Calculated properties

Pt$_{2}$Mg in I4/mcm, #140 by PBE -> volume 16.2 Å³/atom
PbSnF6 in R-3 by PBEsol -> volume 13.5 Å³/atom
Mo$_{7}$O$_{43}$P$_{12}$ in P1, #1 by r2SCAN+U -> volume 13.9 Å³/atom
LiH in Fm$\bar{3}$m, #225 by PBE -> volume 8.0 Å³/atom; vs measured: volume 8.16 Å³/atom (diffraction)